{"formula": "Li2LaNpO6", "sg": "R-3", "xc": "r2SCAN shifted to the HSE06 gap + spin-orbit coupling", "onset of direct absorption at 1 per μm [eV]": 2.91, "calculated onset above band gap [eV]": 0.03, "onset of direct absorption at 10 per μm [eV]": 4.14, "direct absorption at 589 nm [per μm]": 0.00, "efficiency of an ideal solar cell 0.5 μm thick by direct absorption [%]": 5.3}
{"formula": "WMo2Co2 intermetallic", "sg": "I4mm", "case": "(110) face, 4.4 Å thick film", "xc": "HSE", "net moment [μB/atom]": 0.47}
{"formula": "Ni4InSn2Sb", "sg": "I4/mmm", "xc": "r²SCAN", "energy of formation [eV/atom]": 0.16}
{"formula": "Zr2VMn3 intermetallic", "sg": "P6_3/mmc", "case": "double counting: fixed, kelvin: 600", "xc": "PBEsol+DMFT at 600 K with a fixed double counting", "magnetic ions' share of the states at the poorer edge of the gap by DMFT, taken as 0 if there is no gap or a wide band sets it [%]": 0.00, "mean lasting moment of the Mn atoms by DMFT [μB]": 1.20}
{"formula": "BaBPO5", "sg": "P3_221", "case": "point defect V_B, at the defect's most favorable μ limit", "xc": "r2SCAN with HSE06 band edges", "formation energy with Fermi level at valence band top (charge +1) [eV]": 2.86, "formation energy with Fermi level at valence band top (charge 0) [eV]": 4.29, "formation energy with Fermi level at valence band top (charge -1) [eV]": 6.93, "formation energy with Fermi level at valence band top (charge -2) [eV]": 9.06, "formation energy with Fermi level at valence band top (charge -3) [eV]": 12.18}
{"formula": "K2CdSbS4H", "sg": "P-1", "xc": "r2SCAN+rVV10", "vibrational free energy (50 K) [meV/atom]": 48, "vibrational free energy (100 K) [meV/atom]": 43, "vibrational free energy (200 K) [meV/atom]": 21, "vibrational free energy (298 K) [meV/atom]": -10, "vibrational free energy (600 K) [meV/atom]": -148, "vibrational free energy (1000 K) [meV/atom]": -388}
{"formula": "Ag2KSbS3", "sg": "P-1", "case": "r2SCAN-optimized structure", "xc": "HSE", "calculated band gap [eV]": 2.61}
{"formula": "Nb2WCo9 intermetallic", "sg": "P4/mmm", "xc": "r2SCAN + spin-orbit coupling", "orbital moments (spins along c, Nb) [μB]": -0.004}
{"formula": "rhodium hafnium germanide Rh2HfGe", "sg": "I4/mmm", "xc": "r²SCAN", "energy of formation [eV/atom]": -0.84}
{"formula": "Fe2MoO4", "sg": "C2/m", "xc": "HSE", "electronic permittivity": 6.52, "refractive index": 2.55, "birefringence": 0.351, "reflectance below the gap": 0.191, "electronic polarisability [Å³ per formula unit]": 12.4}
{"formula": "MnFe2InC", "sg": "C2/m", "xc": "r²SCAN", "shear modulus [GPa]": 82.2, "Young's modulus [GPa]": 206, "Poisson ratio": 0.25, "density [g/cm³]": 7.70, "hydrostatic bulk modulus [GPa]": 137, "universal anisotropy index": 0.18}
{"formula": "Rh2Ga5 intermetallic", "sg": "C2/c", "xc": "r²SCAN", "interband ε2 (3 eV)": 19, "interband ε2 (5 eV)": 12}
{"formula": "C16H20MnN8O6", "sg": "P-1", "xc": "r2SCAN + spin-orbit coupling", "magnetic anisotropy constant [MJ/m³]": 0.0087, "magnetic anisotropy energy [meV per magnetic atom]": 0.025, "spin magnetisation [T]": 0.13}
{"formula": "barium tin phosphide Ba3SnP3", "sg": "P2_1/c", "case": "point defect V_Sn^×, Sn-rich conditions", "xc": "r2SCAN+rVV10", "change of net moment [μB]": 0.0}
{"formula": "CrP2 on a 3C-SiC(001) substrate", "xc": "r²SCAN", "interface energy [J/m²]": 2.12}
{"formula": "CaSnS2", "sg": "P21/m", "xc": "HSE06 + spin-orbit coupling", "undoped carriers of each sign (600 K) [per cm³]": 5.7e+15, "undoped carriers of each sign (900 K) [per cm³]": 1.5e+17}
{"formula": "MgSiO3", "sg": "Pbca", "xc": "rigid-ion Morse (force field)", "volume [Å³/atom]": 10.8, "lab value": "volume = 10.43 Å³/atom (diffraction)"}
{"formula": "yttrium cobalt germanide Y6Co2Ge", "sg": "Immm", "xc": "r²SCAN", "elastic constant (C11) [GPa]": 96.4, "elastic constant (C12) [GPa]": 30.7, "elastic constant (C13) [GPa]": 43.0, "elastic constant (C22) [GPa]": 103, "elastic constant (C23) [GPa]": 37.5, "elastic constant (C33) [GPa]": 87.0}
{"formula": "yttrium cobalt antimonide YCoSb2", "sg": "P4/nmm", "xc": "r²SCAN", "largest spin moment within a sphere [μB]": 1.31}
{"formula": "beta-Si3N4", "sg": "P63/m", "case": "electrons", "xc": "HSE06 + spin-orbit coupling", "highest power factor over relaxation time (300 K) [×10¹⁰ W/(m K² s)]": 17, "highest power factor over relaxation time (600 K) [×10¹⁰ W/(m K² s)]": 53, "highest power factor over relaxation time (900 K) [×10¹⁰ W/(m K² s)]": 95}
{"formula": "UCu2Ge2", "sg": "I4/mmm", "case": "(101) surface, ending in half a plane of U over Cu", "xc": "r²SCAN", "surface energy [J/m2]": 1.49}
{"formula": "Sn2ZrS2Se4", "sg": "C2/m", "xc": "rev-vdW-DF2", "remark": "without LO-TO splitting", "top optical phonon [cm-1]": 285}
{"formula": "NiSn(SO4)2", "sg": "C2/m", "xc": "r2SCAN+U", "electrons per atom (filled shells, S 3p)": 1.2, "band centre from the valence band top (filled shells, S 3p) [eV]": -6.81, "electrons per atom (filled shells, O 2p)": 4.9, "band centre from the valence band top (filled shells, O 2p) [eV]": -3.62}
{"formula": "Sr5Ag2Au intermetallic", "sg": "I4/mcm", "xc": "r²SCAN", "daylight through a 10 nm film [%]": 49, "width of hyperbolic range [eV]": 0.00, "mean interband ε2 from 800 to 2500 nm": 35}
{"formula": "filled skutterudite Fe4BaSb12", "xc": "r2SCAN+DMFT at 600 K with no U on the anions and a fixed double counting, paramagnetic, from the conductivity under 0.5 eV", "plasma energy of the conductivity under 0.5 eV by DMFT [eV]": 2.14}
{"formula": "C4H10N16O8", "sg": "P-1", "xc": "r2SCAN+rVV10", "elastic constant (C45) [GPa]": 1.5, "elastic constant (C46) [GPa]": 0.0, "elastic constant (C56) [GPa]": 2.1}
{"formula": "corundum-type Ti2O3", "sg": "R-3c", "xc": "BEEF-vdW", "density of states within about 0.4 eV of the Fermi level [states/eV per atom]": 0.662}
{"formula": "MoVS3Se", "sg": "P3m1", "xc": "rVV10", "density of states within about 0.4 eV of the Fermi level [states/eV per atom]": 0.278, "spin polarisation near the Fermi level [%]": -36.21, "shear modulus (Hill average) [GPa]": 30.00, "Young's modulus (Hill average) [GPa]": 75.69, "elastic constant C11 [GPa]": 177.7, "elastic constant C12 [GPa]": 49.28}
{"formula": "copper chromium zirconium sulfide CuCrZrS4", "sg": "Imma", "case": "(001) face, top layer Cu, then Cr2S4, from the bulk band edges", "xc": "r²SCAN", "surface electron affinity [eV]": 5.14}
{"formula": "sodium osmium chloride Na2OsCl6", "sg": "R-3", "xc": "r2SCAN+rVV10", "distance to the next valence band of its spin [eV]": 0.42}
{"formula": "Eu7Cl2F12", "sg": "P-6", "xc": "r²SCAN", "rms displacement at 298 K (Eu, c) [Å]": 0.091, "rms displacement at 298 K (Eu, perpendicular to c) [Å]": 0.088, "rms displacement at 298 K (Cl, c) [Å]": 0.102, "rms displacement at 298 K (Cl, perpendicular to c) [Å]": 0.107, "rms displacement at 298 K (F, c) [Å]": 0.110, "rms displacement at 298 K (F, perpendicular to c) [Å]": 0.109}
{"formula": "P4/mbm Mo3B2(100) contact on Fm-3m CaO(100)", "xc": "r2SCAN+rVV10 with HSE06 band edges", "remark": "this method failed a lab check: a barrier's change between two metals on one substrate", "electron barrier [eV]": 1.53, "hole barrier [eV]": 3.78}